According to r²SCAN+rVV10, Fm-3m Au (110)/Pnma P2O5 (100) (remark: this method failed a lab check: work of separation) has a work of separation per unit area of 0.250 J/m².
At the DFT-r2SCAN level, orthorhombic Mg5Se4S [Immm] (at a temperature of 300 K) shows an upper cut-off frequency enclosing 50% of the integrated spectral thermal conductivity κ(ω) for 100 nm grains of 86 cm⁻¹ and an upper cut-off frequency enclosing 90% of the integrated spectral thermal conductivity κ(ω) for 100 nm grains of 188 cm⁻¹.
According to r²SCAN+U, triclinic V4O3F9 [P1] has a convex hull distance ΔE_hull of 1 meV per atom and a D_calc of 3.50 g/cm3.
According to r²SCAN + spin-orbit coupling, electrons in monoclinic Be2Si2As3P [C2] has a maximum S²σ/τ at 300 K for abs(S) ≥ 100 μV/K of 7.9 ×10¹⁰ W/(m K² s) and a maximum S²σ/τ at 600 K for abs(S) ≥ 100 μV/K of 30 ×10¹⁰ W/(m K² s).
At the evGW0@r²SCAN level, trigonal CaOsRuO6 [P312] (same cell size and shape as SrOsRuO6) shows a calculated electronic band gap of 0.5 eV.
According to DFT-r2SCAN, tetragonal Y2IrGa [P4/mmm] has a reflectivity for light of wavelength 450 nm of 47 %, a reflectivity for light of wavelength 550 nm of 47 %, a reflectivity for light of wavelength 633 nm of 47 % and a reflectivity for light of wavelength 650 nm of 48 %.
At the DFT-HSE06 level, orthorhombic SnGeO4 [Cmmm] (temperature: 300) shows a HSE06 BTE lattice thermal conductivity κL in the best-conducting direction at 300 K of 40.22 W m-1 K-1, a Tr(κL)/3 of the isotope-pure crystal at 300 K from the phonon Boltzmann equation with HSE06 of 34.71 W m-1 K-1, a four-phonon scattering rate normalized to the total rate for heat-carrying phonons at 300 K (BTE at the HSE06 level) of 3.3 %, a HSE06 BTE mean free path Λ50 at 50% thermal conductivity accumulation at 300 K of 69.1 nm, an a-axis lattice thermal conductivity at 300 K (BTE, HSE06) of 25.85 W m-1 K-1 and a lattice thermal conductivity along the b axis at 300 K from the Boltzmann transport equation with HSE06 of 34.13 W m-1 K-1.
At the DFT-PBEsol level, rhombohedral Na2Li2SrP2 [R-3m] shows a formation energy from the elements of -0.7 eV atom⁻¹.
According to DFT-r2SCAN, rhombohedral In6ReO12 [R-3] (remark: without LO-TO splitting) has a highest Γ-point phonon frequency of 782 cm⁻¹.
At the DFT-HSE06 level, rucklidgeite (PbBi2Te4) [R-3m] shows a calculated electronic band gap of 0.8 eV. In the lab, it shows a band gap of 0.23 eV (an indirect gap, at 17 K, by angle-resolved photoemission, on a single crystal).
At the r²SCAN+rVV10 level, C2/c Cu6Sn5 (110)/Fm-3m KH (100) (remark: this method failed a lab check: work of separation) shows a work of separation per unit area of 0.759 J/m².
At the r²SCAN+rVV10 and r²SCAN level, trigonal Zn2TeSe [P3m1] shows a phonon frequency ω of the mode with the highest Raman intensity of 157 cm⁻¹, an integrated intensity of the strongest Raman line as a percentage of the total of 55, a scattering efficiency of the strongest Raman line of 140 ×10⁻⁹ per cm per sr, a spectrally integrated Raman efficiency (all bands) of 260 ×10⁻⁹ per cm per sr and an average electronic dielectric constant of 7.07.
According to DFT-r2SCAN, monoclinic Ti5Pd5Pt2 [C2/m] has a formation energy from the elements of -0.7 eV atom⁻¹.
According to DFT-r2SCAN, rhombohedral FePt2Al4 [R-3m] (remark: metallic, and in good metals electrons carry most of the heat) has a Pugh's ratio B/G of 2.18, a vl of 5.34 km/s, a sound velocity vT (shear mode) of 2.85 km/s, an average sound speed v_avg of 3.18 km/s, a Debye temperature (ΘD) of 385 K and a κ_min of 1.0 W m-1 K-1.
At the DFT-r2SCAN level, tetragonal ScZrAs2 [I4_1/amd] shows a NN Sc–As separation of 2.72 Å and a NN Zr–As separation of 2.73 Å.
At the DFT-r2SCAN level, rhombohedral LaSc2Cu4Al [R-3m] shows a 5d-projected local density of states at the Fermi level per eV per lanthanum atom of 1.58, a 4f-projected local density of states at the Fermi level per eV per lanthanum atom of 0.075, a 3d-projected local density of states at the Fermi level per eV per scandium atom of 0.64, a 3d-projected local density of states at the Fermi level per eV per copper atom of 0.098 and a 3p-projected local density of states at the Fermi level per eV per aluminum atom of 0.50.
At the MACE-MPA-0 (machine-learned potential) level, Mg(In) in orthorhombic indium monosulfide (1 out of 16) shows a substitution energy E_sub of -0.7 eV.
At the DFT-HSE06 level, orthorhombic Na3GaH6 [Cmc2_1] shows a calculated electronic band gap of 3.5 eV.
According to DFT-HSE06, orthorhombic C3H9F6N3O2V2 [P222_1] has a largest absolute integrated magnetization in any V atomic sphere of 0.72 μB and a largest absolute integrated magnetization in any O atomic sphere of 0.11 μB.
At the DFT-PBEsol level, W2C [P-31m] shows a formation energy from the elements of -0.1 eV atom⁻¹. Measurements on W2C (P-3m1) find a formation enthalpy of -26.4 kJ/mol (298 K).
At the r²SCAN + spin-orbit coupling level, electrons in rhombohedral thallium hexafluoroarsenate [R-3] shows a peak relaxation-time-normalized power factor at 300 K of 12 ×10¹⁰ W/(m K² s), a peak relaxation-time-normalized power factor at 600 K of 32 ×10¹⁰ W/(m K² s) and a peak relaxation-time-normalized power factor at 900 K of 49 ×10¹⁰ W/(m K² s).
According to r²SCAN+rVV10, orthorhombic holmium(III) selenide [Fddd] (at a temperature of 600 K) has a frequency below which phonons contribute 50% of κL of 33 cm⁻¹ and a frequency below which phonons contribute 90% of κL of 77 cm⁻¹.
At the DFT-r2SCAN level, the (001) surface plane of tetragonal Ni2O(PO4) [I4_1/amd] (a half-occupied layer of Ni termination above 2 O) shows a vertical relaxation of surface nickel (negative towards the centre of the slab) of -0.52 Å.
According to DFT-r2SCAN, a random alloy of Ta0.75V2.25B2 [P4/mbm] has a mixing energy of 50.1 meV per atom, an interaction parameter Ω of 0.445 eV per shared site, a D_calc of 8.57 g/cm3 and a deviation from Vegard's law, (V − V_Vegard)/V_Vegard of 1.1 %.